Computed values

Within DFT-HSE06, intermetallic BaAgGa₃ (space group I4̄m2) (remark: without LO-TO splitting) is found to have a highest-frequency Γ mode without LO–TO splitting of 172 cm-1.

Na₃NpO₄(OH)₂·2H₂O (space group P2₁/c) was studied in DFT-r2SCAN (remark: without LO-TO splitting), where its highest-frequency Γ mode without LO–TO splitting equals 3491 cm-1.

half-Heusler DyNiBi was studied in DFT-r2SCAN (remark: without LO-TO splitting), where its highest-frequency Γ mode without LO–TO splitting equals 166 cm-1.

Al₃NP₂ (space group P3m1) (under 10 GPa pressure) was studied in DFT-PBEsol (remark: without LO-TO splitting), where its highest-frequency Γ mode without LO–TO splitting equals 715 cm-1.

intermetallic VAu (space group Pmma) (keeping the VPt lattice) was studied in DFT-PBEsol (remark: without LO-TO splitting), where its highest-frequency Γ mode without LO–TO splitting equals 296 cm-1.

the silver copper sulfide Ag₃CuS₂ (space group I4₁/a) was studied in DFT-r2SCAN (remark: without LO-TO splitting), where its highest-frequency Γ mode without LO–TO splitting equals 376 cm-1.

CuNb3O8 (space group P21/c) was studied in DFT-r2SCAN (remark: without LO-TO splitting), where its highest-frequency Γ mode without LO–TO splitting equals 852 cm-1.

When LaNbO4 (C2/c) is measured, the highest zone-centre phonon is 803 cm⁻¹ (at room temperature, by Raman spectroscopy, on a polycrystal). Within SevenNet-0+D3(BJ) (machine-learned potential), the lanthanum niobium oxide LaNbO₄ (space group F4̄3m) (remark: without LO-TO splitting) is found to have a highest-frequency Γ mode without LO–TO splitting of 922 cm-1.

the hafnium antimonide Hf₅Sb₄ (space group I4/m) was studied in PET-OMAD-S (machine-learned potential) (remark: without LO-TO splitting), where its highest-frequency Γ mode without LO–TO splitting equals 180 cm-1.

intermetallic MgTiAg₄ (space group Cmmm) was studied in DFT-PBEsol (remark: without LO-TO splitting), where its highest-frequency Γ mode without LO–TO splitting equals 258 cm-1.

Pt5Co2SiGe3 (space group P3m1) was studied in MACE-MPA-0 (machine-learned potential) (remark: without LO-TO splitting), where its highest-frequency Γ mode without LO–TO splitting equals 270 cm-1.

MnN₂F₂ (space group C2/m) was studied in r²SCAN+rVV10 (remark: without LO-TO splitting), where its highest-frequency Γ mode without LO–TO splitting equals 2409 cm-1.

Mg2YCo2 (space group I4/mmm) was studied in DFT-HSE06 (remark: without LO-TO splitting), where its highest-frequency Γ mode without LO–TO splitting equals 316 cm-1.

Cd₄Sn₂S₃Se₃ (space group Cm) was studied in DFT-PBEsol (remark: without LO-TO splitting), where its highest-frequency Γ mode without LO–TO splitting equals 225 cm-1.

Within DFT-r2SCAN, V2CoNi3 (space group P4/mmm) (remark: without LO-TO splitting) is found to have a highest-frequency Γ mode without LO–TO splitting of 287 cm-1.

Within DFT-HSE06, beta-Co₂As₂O₇ (space group C2/m) (remark: without LO-TO splitting) is found to have a highest-frequency Γ mode without LO–TO splitting of 1022 cm-1.